First-principles data

Formula, Space group, System, Functional, Remark, Result, experiment
AuGeS, "Amm2, no. 38", -, r2SCAN, -, ρλ figure of merit along the worst transport axis 32.3 ×10⁻¹⁶ Ω m², -
TaRuAs, "F-43m, no. 216", point defect N_As, r²SCAN with HSE06 band edges, further charges may be stable, N_unpaired (q = +2) 2; N_unpaired (q = 0) 0.00; N_unpaired (q = -1) 1; N_unpaired (q = -2) 0.00; N_unpaired (q = -3) 1; N_unpaired (q = -4) 0.00, -
GaAlP2, P-4m2, P on Ga's site, r²SCAN with HSE06 band edges, -, "E_ZPL (electron capture, initial charge +2) 1.25 eV; lattice reorganization energy λ (e⁻ capture, initial q = +2) 0.29 eV; mean phonon energy ħω for electron capture at q = +2 37 meV; HR factor S, lower limit (e⁻ capture, charge state +2) 7.9; classical energy barrier to non-radiative electron capture by the defect in charge state +2 0.79 eV; E_em (radiative e⁻ capture, initial charge +2) 0.96 eV", -
Cs2TlPb2F7, "C2/m, no. 12", -, r2SCAN, -, lead 6s occupation number per atom 1.8; occupied Pb 6s band centre relative to the VBM -5.15 eV; lead 6p occupation number per atom 0.8; occupied Pb 6p band centre relative to the VBM -4.02 eV; fluorine 2p occupation number per atom 5.7; occupied F 2p band centre relative to the VBM -3.14 eV, -
SrSiO3, "R-3m, no. 166", -, PBEsol, -, volume 10.7 Å³ per atom, "SrSiO3 (C2/c): volume = 14.87 Å³/atom (293 K, diffraction)"
Li3Sc3HfS8, R-3m, -, HSE06, -, "calculated smallest direct band-gap energy E_g,dir 2.32 eV; calculated E_g^SOC 2.26 eV; calculated smallest same-k valence-to-conduction gap with SOC 2.26 eV", -
melt-quenched amorphous Ge49Sb15S36, -, -, r²SCAN+rVV10, a learned potential made the glass, density d 4.38 g/cm³, -
Re4Fe7RhSi4, "P-43m, no. 215", -, PBEsol+DMFT, -, largest screened d-shell local moment in the paramagnetic phase 1.380 μB; max. instantaneous d moment 2.022 μB, -